With r²SCAN, we obtain for CeCoGa5 [P4/mmm] a volume of 17.7 Å³/atom.
When unstrained V3B4 (Immm) is measured, the volume is 8.52 Å³/atom (diffraction). Calculations on V3B4 [Immm] (-1.5% uniaxial strain along [001]) with MACE-MPA-0 (machine-learned potential) yield a volume of 8.5 Å³/atom.
With PET-MAD-S 1.6+D3(BJ) (machine-learned potential), we obtain for YLuAt6 [Amm2] a volume of 39.6 Å³/atom.
Measurements on FeB2 (P6/mmm) find a volume of 8.12 Å³/atom (diffraction). With r²SCAN, we obtain for iron diboride [Pmmn] a volume of 7.6 Å³/atom.
With r²SCAN, we obtain for Cu7Ge [P-6m2] a volume of 11.9 Å³/atom.
Calculations on LaIrGaSi [Cmcm] with rev-vdW-DF2 yield a volume of 20.4 Å³/atom.
In the lab, CaNb2O4 (Pbcm) shows a volume of 12.55 Å³/atom (diffraction). With r²SCAN, we obtain for CaNb2O4 [Pbcm] a volume of 12.6 Å³/atom.
Calculations on CaSc7Ta2C6Cl6 [C2/m] with r²SCAN yield a volume of 16.3 Å³/atom.
With PBEsol, we obtain for ZnBe2S3 [Cc] a volume of 15.8 Å³/atom.
With r²SCAN, we obtain for Zr2TiC3 [P-3m1] a volume of 12.1 Å³/atom.
With r2SCAN+rVV10, we obtain for Sr2TaP2 [Pnma] a volume of 25.8 Å³/atom.
Experiment gives VPt (P4/mmm) a volume of 14.08 Å³/atom (diffraction). Calculations on VPt [P4/nmm] with PBEsol yield a volume of 14.2 Å³/atom.
In the lab, PbTe (Fm-3m) shows a volume of 29.18 Å³/atom (diffraction). With PET-OMat-S (machine-learned potential), we obtain for rock-salt PbTe [Fm-3m] a volume of 35.5 Å³/atom.
In experiments on NaBa3RuO6 (R-3c), the volume is 15.91 Å³/atom (diffraction). With r²SCAN, we obtain for NaBa3RuO6 [R-3c] a volume of 16.0 Å³/atom.
With r²SCAN, we obtain for LiY5S6 [C2/m] a volume of 20.8 Å³/atom.
With r2SCAN+rVV10, we obtain for BiSbAs [C2/m] a volume of 29.6 Å³/atom.
Calculations on Mg2Sc3TiS8 [R-3m] with r²SCAN yield a volume of 21.2 Å³/atom.
With r2SCAN+rVV10, we obtain for GaSb3O6 [P-1] a volume of 16.0 Å³/atom.
Calculations on HfRh2AsP [P-3m1] ((2,2) superlattice) with PBEsol yield a volume of 16.1 Å³/atom.
Calculations on Ba3O2 [I41md] with r2SCAN+rVV10 yield a volume of 36.4 Å³/atom.
With r²SCAN, we obtain for Ba3AgGa [C2/m] a volume of 43.2 Å³/atom.
Calculations on K2TbYSe4 [P2/m] with r2SCAN+rVV10 yield a volume of 28.6 Å³/atom.
Calculations on La5Ge3N [I4/mcm] with r²SCAN yield a volume of 27.7 Å³/atom.
With HSE06, we obtain for Sr2Ni6Sn [C2/m] (ε_[100] = -1%, uniaxial) a volume of 16.7 Å³/atom.